When Sr2CoO2Cl2 in I4/mmm, no. 139 is calculated with r2SCAN+U, the average volume per atom is 17.9 Å³/atom.

When Zn2AsN3 in Cmc2_1, no. 36 is calculated with MACE-MPA-0 (machine-learned potential), the average volume per atom is 12.0 Å³/atom.

We ran DFT-r2SCAN on Fe3Rh2Pt in P4/mmm, no. 123 and found that its average volume per atom is 13.4 Å³/atom.

We ran r2SCAN+rVV10 on Nb4Co3Rh in Fmm2, no. 42 and found that its average volume per atom is 14.3 Å³/atom.

When IrCoCu2Al4 in Cmm2, no. 35 is calculated with PET-OMat-S (machine-learned potential), the average volume per atom is 13.1 Å³/atom.

When Ga in Fm-3m (no spin) is calculated with DFT-r2SCAN, the average volume per atom is 17.8 Å³/atom. In experiments on Ga (Cmcm), the volume is 18.68 Å³/atom (257 K, diffraction).

We ran MS1 on ScZrAl4 in F-43m, no. 216 and found that its average volume per atom is 17.9 Å³/atom.

When Sr2Rh2GeSi in P4mm, no. 99 is calculated with PET-OMat-S (machine-learned potential), the average volume per atom is 24.9 Å³/atom.

When PbAl2Se2S2 in Cccm, no. 66 is calculated with r2SCAN+rVV10, the average volume per atom is 24.6 Å³/atom.

We ran PET-OMAD-S (machine-learned potential) on NbWRu6Si4 in I4/mmm (+1% uniaxial strain along [001]) and found that its average volume per atom is 13.2 Å³/atom.

We ran r2SCAN+SOC on TiSi4TaC6 in P3m1, no. 156 (+1.2% biaxial strain in the (10-10) plane) and found that its average volume per atom is 11.6 Å³/atom.

We ran DFT-r2SCAN on TaMnRhPt in Pmmm, no. 47 and found that its average volume per atom is 14.8 Å³/atom.

When Zr2PSe2 in C2/m, no. 12 is calculated with HSE06+D3(BJ), the average volume per atom is 20.9 Å³/atom.

We ran DFT-r2SCAN on SrSnWO6 in P312, no. 149 and found that its average volume per atom is 14.5 Å³/atom.

We ran DFT-r2SCAN on K3TlP2O7 in C222_1, no. 20 and found that its average volume per atom is 16.9 Å³/atom.

When TiRuCoGa in F-43m, no. 216 (at 4 GPa) is calculated with rSCAN, the average volume per atom is 12.8 Å³/atom.

We ran r2SCAN+rVV10 on C4H10INO in P2_1/c, no. 14 and found that its average volume per atom is 9.9 Å³/atom. Measurements on it find a volume of 10.38 Å³/atom (294 K, diffraction).

When Ac2YTl3Te6 in C2/m (+2% biaxial strain in the (010) plane) is calculated with DFT-r2SCAN, the average volume per atom is 39.9 Å³/atom.

When GaB in R3m, no. 160 is calculated with HISS, the average volume per atom is 12.0 Å³/atom.

We ran PET-OMAD-S (machine-learned potential) on Mg2Cd2TeSe3 in Pm and found that its average volume per atom is 28.7 Å³/atom.

We ran DFT-r2SCAN on Co2TaAl in Fm-3m and found that its average volume per atom is 12.9 Å³/atom.

We ran DFT-r2SCAN on orthorhombic caesium tin bromide in Pnma, no. 62 and found that its average volume per atom is 37.4 Å³/atom.

We ran r2SCAN+SOC on Nb6InBi in Pm-3, no. 200 and found that its average volume per atom is 19.0 Å³/atom.

When Si3C in P-3m1, no. 164 (+2% uniaxial strain along [11-20]) is calculated with HSE12s, the average volume per atom is 14.7 Å³/atom.